Calculated properties

Li5NbO4 (space group No. 1) | r2SCAN meta-GGA | formation energy -2.1 eV per atom
Hf2CrRh (space group No. 123) | r2SCAN meta-GGA | nearest neighbours (Hf–Cr) 2.79 Å | nearest neighbours (Hf–Rh) 2.81 Å
Bi3SbO7 (space group No. 2) | GW (G₀W₀@r2SCAN) | calculated least direct gap 3.95 eV | quasiparticle weight at valence top 0.77 | quasiparticle weight at conduction bottom 0.82 | calculated band gap with spin-orbit coupling 3.58 eV | calculated least direct gap with spin-orbit coupling 3.71 eV [expt.: band gap 2.71 eV (powder, UV-vis diffuse reflectance)]
ScHfNi4 (space group F-43m) | r2SCAN meta-GGA (remark: metallic, and in good metals electrons carry most of the heat) | bulk over shear modulus 2.04 | longitudinal sound speed 5.54 km/s | transverse sound speed 3.02 km/s | mean sound speed 3.37 km/s | Debye temperature 422 K | minimum lattice thermal conductivity 1.1 W/(m K)
Ta2O3(TeO3)2 (space group No. 14) | r2SCAN meta-GGA | bulk modulus 53 GPa
RaCoIO6 (space group No. 149) | r2SCAN meta-GGA | mean electron effective mass 2.40 electron masses
BaHI (space group P4/nmm) | an estimate of Ce³⁺'s light (r2SCAN+U ΔSCF and a learned potential's force constants, scaled to measurement) | estimated energy of Ce³⁺'s 5d-4f emission 2.63 eV
tarbuttite (Zn2(PO4)(OH)) | DD-r2SCANH with spin-orbit coupling | excess of the least direct gap over the band gap by DD-r2SCANH 0.09 eV
CsLi2Cu2Br6 (space group No. 12) | r2SCAN+U+rVV10 | net magnetic moment 0.0 μB per atom
MnSn2TaO8 (space group No. 71) | HSE06 hybrid DFT | calculated band gap 2.2 eV
K2AgLaBr6 (space group No. 14) | r2SCAN+rVV10 | electrons per atom (filled shells, K 3p) 6.0 | band centre from the valence band top (filled shells, K 3p) -12.42 eV | electrons per atom (filled shells, Ag 4d) 9.9 | band centre from the valence band top (filled shells, Ag 4d) -1.78 eV | electrons per atom (filled shells, La 5d) 1.7 | electrons per atom (filled shells, La 4f) 0.2
CrPdPt2 (space group No. 123) | DFT (PBEsol) | current weighted mean free path at 300 K 4.6 nm | size of the currents spin polarisation 0.0 %
cubic diamond (C), substitutional Se (SeC), Δμ at the growth limit of lowest defect ΔH_f | r2SCAN with HSE06 band edges | formation energy with Fermi level at valence band top (charge +2) 8.00 eV | formation energy with Fermi level at valence band top (charge +1) 10.85 eV | formation energy with Fermi level at valence band top (charge 0) 14.77 eV | formation energy with Fermi level at valence band top (charge -1) 19.76 eV
Rb2BaCdP2 (space group No. 26) | r2SCAN+rVV10 | nearest neighbours (Cd–P) 2.63 Å | nearest neighbours (Rb–P) 3.29 Å | nearest neighbours (Ba–P) 3.30 Å
Ba3Cr2O8 (space group No. 5) | r2SCAN+U shifted to the HSE06 gap | calculated onset above band gap 0.00 eV | onset of direct absorption at 10 per μm 2.50 eV | direct absorption at 589 nm 0.00 per μm | efficiency of an ideal solar cell 0.5 μm thick by direct absorption 10.4 %
BaCu2O3 (space group Cmmm) | HSE06 hybrid DFT | volume 15 Å³ per atom
Ba6PdN (space group C2/m) | r2SCAN+rVV10 | magnetisation 0.018 T | spin polarisation at Fermi level 17 %
Zn2HfZrN4 (space group Pmc21) | r2SCAN meta-GGA | volume 13 Å³ per atom
Ti2GeO (space group R3m) | HSE06 hybrid DFT | lowest optical phonon at the zone centre (negative if imaginary) 99.38 cm⁻¹
Ba2CaOs3O12 (space group C2) | r2SCAN meta-GGA | calculated least direct gap 0.38 eV | calculated band gap with spin-orbit coupling 0.24 eV
amorphous As25Ge24Te51 | r2SCAN+rVV10 (remark: a learned potential made the glass) | density 5.29 g/cm³
CeAgSb2 (space group No. 129) | r2SCAN meta-GGA | calculated band gap 0.0 eV [expt.: band gap 0 eV (a metal, no gap)]
ScZr4Ru5 (space group No. 123) | r2SCAN meta-GGA (remark: metallic, and in good metals electrons carry most of the heat) | bulk over shear modulus 2.09 | longitudinal sound speed 5.80 km/s | transverse sound speed 3.14 km/s | mean sound speed 3.50 km/s | Debye temperature 404 K | minimum lattice thermal conductivity 1.0 W/(m K)
chalcopyrite CdGeAs2 (space group No. 122) | r2SCAN meta-GGA | bulk modulus 61 GPa [expt.: bulk modulus 69.9 GPa (from the measured elastic constants of Hailing et al. 1982)]